Calculations on sinoite (Si2N2O) (pressure: 12 GPa) with PBEsol yield a V/N of 10.7 Å³/atom. Experiment gives Si2N2O (Cmc21) at ambient pressure a volume of 11.70 Å³/atom (diffraction).
With PBE, we obtain for Mo3Rh (Pm-3n) a net magnetic moment μ of 0.00 Bohr magnetons per atom.
With HSE06, we obtain for a two-dimensional structure of WS2 a calculated minimum vertical band gap of 2.393 eV.
With r²SCAN+rVV10, we obtain for In6CdRb (P4/mmm) a density ρ of 6.32 g/cc, an energy above the convex hull of competing phases of 2 meV/atom, an energy of cohesion of 2.41 eV/atom and a N(EF) of 0.27 per eV per atom.
Calculations on Ca2OF2 (Cmmm) with HSEsol yield a calculated minimum vertical band gap of 4.793 eV.
With r2SCAN, we obtain for zinc-blende CdS (F-43m) (remark: doubtful: it includes the strain energy of another functional's geometry) an energy relative to wurtzite of 2.27 meV/atom.
Calculations on MgO (uniaxial strain ε = +0.8% along [001]) with rev-vdW-DF2 yield a harmonic average of the effective mass of holes over crystal directions of 0.853 m_e, an energy difference ΔE with respect to the unstrained lattice of 0.446 meV/atom and a tension-positive uniaxial stress of 1.881 GPa.
With r2SCAN, we obtain for Eu2Lu4Zn3Al3 (I4/mmm) a rigidity modulus of 35 GPa and an E of 87 GPa.